Calculated properties

KRb2VO4 in I-42m, tetragonal (at 2.5 GPa) was studied in r²SCAN, where its V/N equals 19 A^3/atom. Within PBEsol, HfZr3Co4Fe4In4 in P-43m is found to have a V/N of 15 A^3/atom. Within r²SCAN, RbSrPdF6 in Imma, orthorhombic is found to have a V/N of 17 A^3/atom. BaNiTe2O8 in R-3, rhombohedral was studied in PBEsol, where its V/N equals 14 A^3/atom. In experiments on BaGa2B2O7 (Cmcm), the volume is 12.36 Å³/atom (diffraction). Within MACE-MPA-0 (machine-learned potential), BaGa2B2O7 in R32, rhombohedral is found to have a V/N of 16 A^3/atom. LaNb2N3 in Immm, orthorhombic was studied in r²SCAN, where its V/N equals 13 A^3/atom. Within r²SCAN, Os4FeGa5 in P4/mmm, tetragonal is found to have a V/N of 14 A^3/atom. Within r²SCAN+U, NiFe2O4 in C2/m, monoclinic is found to have a V/N of 10 A^3/atom. Within r²SCAN+D4, Ta3Te2 in I4/mmm, tetragonal is found to have a V/N of 23 A^3/atom. HfZrTaO6 in I4mm, tetragonal was studied in PBEsol, where its V/N equals 11 A^3/atom. In the lab, Cs2LiAl3F12 (R-3m) shows a volume of 13.71 Å³/atom (diffraction). Within r²SCAN, Cs2LiAl3F12 in R-3m, rhombohedral is found to have a V/N of 14 A^3/atom. HfSnPtSe6 in R3, rhombohedral ((0001) biaxial strain, ε = +2.4%) was studied in HSE06+D3(BJ), where its V/N equals 24 A^3/atom. Within r²SCAN, LaZn2Ga2 in I4/mmm, tetragonal is found to have a V/N of 19 A^3/atom. SrCaRu2P2 in Imma, orthorhombic was studied in PET-OMat-S (machine-learned potential), where its V/N equals 23 A^3/atom. Within r²SCAN, Li2PdPb in F-43m is found to have a V/N of 17 A^3/atom. Within r²SCAN, Cu2HgGeTeS3 in Cm, monoclinic is found to have a V/N of 22 A^3/atom. Ca3Zr2O7 in I4/mmm was studied in r²SCAN, where its V/N equals 14 A^3/atom. Experimentally, Ag2S (P21/c) has a volume of 18.90 Å³/atom (diffraction). Ag2S in Cmcm, orthorhombic (without spin polarization) was studied in r²SCAN+rVV10, where its V/N equals 19 A^3/atom. CuGaF6 in Fm-3m, cubic was studied in r²SCAN, where its V/N equals 13 A^3/atom. Na5Ni2(CO3)2(PO4)2 in Pm, monoclinic was studied in r²SCAN+U, where its V/N equals 12 A^3/atom. CoAuAgIn in F-43m was studied in PBEsol (remark: not the ground state), where its V/N equals 16 A^3/atom. When C28H18N4O2 (P-1) is measured, the volume is 11.07 Å³/atom (diffraction). C28H18N4O2 in P-1, triclinic was studied in r²SCAN+rVV10, where its V/N equals 10 A^3/atom. Ni3Pt2Ag in Cm, monoclinic was studied in SevenNet-0 (machine-learned potential), where its V/N equals 14 A^3/atom. Within r²SCAN+rVV10, BaLuAgTe3 in P21/m, monoclinic is found to have a V/N of 32 A^3/atom.